Calculated properties

rhombohedral CaHf(SO₄)₃ (R3c, No. 161); r2SCAN; computed band-gap energy: 5.43 eV
rhombohedral SrCaNF (R3m, No. 160); r2SCAN; computed band-gap energy: 2.20 eV
monoclinic Sr₂Si₃O₈ (P2₁/c, No. 14); HSE06; computed band-gap energy: 6.13 eV
monoclinic Hf₃CoSi₃ (C2/m, No. 12); r2SCAN; computed band-gap energy: 0.00 eV
Ta2Pd18In3Ga (I4/mmm); HSE06; computed band-gap energy: 0.00 eV
tetragonal Cs₄Np₃O₁₀ (I4/mmm, No. 139); HSE06; computed band-gap energy: 0.14 eV
Cs2NaScCl6 double perovskite (Fm-3m), +2% biaxial strain in the (001) plane; HSE06; computed band-gap energy: 5.54 eV
hexagonal Sc₂Mn₃Ni (P6₃/mmc, No. 194); r2SCAN; computed band-gap energy: 0.00 eV
monoclinic Ir₂S₇ (P2₁/m, No. 11); G0W0 with spin-orbit coupling; computed band-gap energy: 1.81 eV
monoclinic ordered HfW₀.₅Mo₀.₅Cr (C2/m, No. 12); revTPSS; computed band-gap energy: 0.00 eV
tetragonal ordered In₀.₇₅Al₀.₂₅P (I4̄2m, No. 121), biaxially strained by -0.8% in the (100) plane; HISS+SOC; computed band-gap energy: 2.41 eV; vs measured: In0.75Al0.25P (alloy, P63mc): band gap = 2.05 eV (nanostructure, 300 K, cathodoluminescence)
tetragonal TaRu₂Sb (P4/mmm, No. 123); r2SCAN; computed band-gap energy: 0.00 eV
triclinic C₁₄H₁₀BrNO₂ (P1̄, No. 2); HSE06; computed band-gap energy: 4.54 eV
orthorhombic AgAu₂O₄ (Cmmm, No. 65); HSE06; computed band-gap energy: 1.43 eV
Na3Li2PuO6 (C2/m); HSE06; computed band-gap energy: 3.33 eV
triclinic C₂₄H₃₂N₂NiO₁₀ (P1̄, No. 2); HSE06; computed band-gap energy: 3.53 eV